First-principles data

monoclinic ordered Mg0.5Cd0.5Se in Cm, monoclinic, at 300 K
functional: r²SCAN+rVV10
frequency below which heat is carried in 100 nm grains (50%): 42 cm-1
frequency below which heat is carried in 100 nm grains (90%): 105 cm-1

tetragonal Ho3Al2 in P42/mnm, tetragonal, (100) face, terminated by a half-occupied layer of Ho over 2 Al
functional: DFT (r2SCAN)
surface energy: 1.24 J/m2

trigonal Sr3Mn2ZrO9 in P-3m1, trigonal
functional: r²SCAN+U
electrons per atom (filled shells, Mn 3d): 4.8
band centre from the valence band top (filled shells, Mn 3d): -4.09 eV
electrons per atom (filled shells, Zr 4d): 1.9
band centre from the valence band top (filled shells, Zr 4d): -3.49 eV
electrons per atom (filled shells, O 2p): 5.1
band centre from the valence band top (filled shells, O 2p): -2.34 eV

double perovskite Sr2GdRuO6, (10-1) face, terminated by O over O and O, from the bulk band edges
functional: DFT (r2SCAN)
surface ionization energy: 5.17 eV

BaNd2Sc2O7 in P42/mnm, at 600 K
functional: DFT (r2SCAN)
cubic forces at classical thermal displacements percent of harmonic: 19
four phonon percent of heat carrying phonons scattering: 9
tunnelling percent of conductivity: 35

CaZnAsCl in R-3m
functional: r²SCAN+D3(BJ)
volume: 22.9 Å³/atom

MgZnSe2 in Cm
functional: r²SCAN+rVV10
electron mass (along b): 0.17 m_e
electron mass (at 12° from the normal to the ab plane): 0.19 m_e
electron mass (at 12° from a): 0.19 m_e

tetragonal CrSnGeO6 in P42nm, tetragonal
functional: r²SCAN+U
energy above hull: 61 meV/atom
density: 6.10 g/cm³
formation energy with spin-orbit coupling: -1.924 eV/atom

monoclinic C7H10N2O6 in P21, monoclinic
functional: r²SCAN+rVV10
electrons per atom (filled shells, N 2p): 3.6
band centre from the valence band top (filled shells, N 2p): -6.04 eV

orthorhombic PbGe2Si5 in Pmm2, orthorhombic
functional: PET-OMAD-S (machine-learned potential)
formation energy: 0.16 eV/atom

tetragonal ordered Mg0.2Cd0.8Se in I-4, tetragonal
functional: hybrid DFT (HSE06)
lowest optical phonon at the zone centre (negative if imaginary): 51.28 cm⁻¹

Pt2Pb5 in R-3m, on the lattice of Pt2Sn5
functional: PET-OMAD-S (machine-learned potential)
bulk modulus: 122 GPa

spinel CdCr2Se4 in Fd-3m, cubic
functional: DFT (r2SCAN)
remark: without LO-TO splitting
highest zone-center phonon frequency: 289 cm-1
experiment: highest zone-centre phonon 288 cm⁻¹ (infrared spectroscopy)

tetragonal PrCoSi in P4/nmm, tetragonal
functional: r²SCAN+rVV10
mean on site force constant (Pr): 124 N/m
mean on site force constant (Co): 163 N/m
mean on site force constant (Si): 168 N/m

rhombohedral KTlAg2Br6 in R3, rhombohedral
functional: r²SCAN+rVV10
electrons per atom (filled shells, K 3p): 6.0
band centre from the valence band top (filled shells, K 3p): -12.88 eV
electrons per atom (filled shells, Tl 6s): 1.2
band centre from the valence band top (filled shells, Tl 6s): -6.47 eV
electrons per atom (filled shells, Tl 6p): 1.4
electrons per atom (filled shells, Ag 4d): 9.9

monoclinic Ba2V4Te3O18 in C2/c, monoclinic
functional: r²SCAN+D4
formation energy: -2.30 eV/atom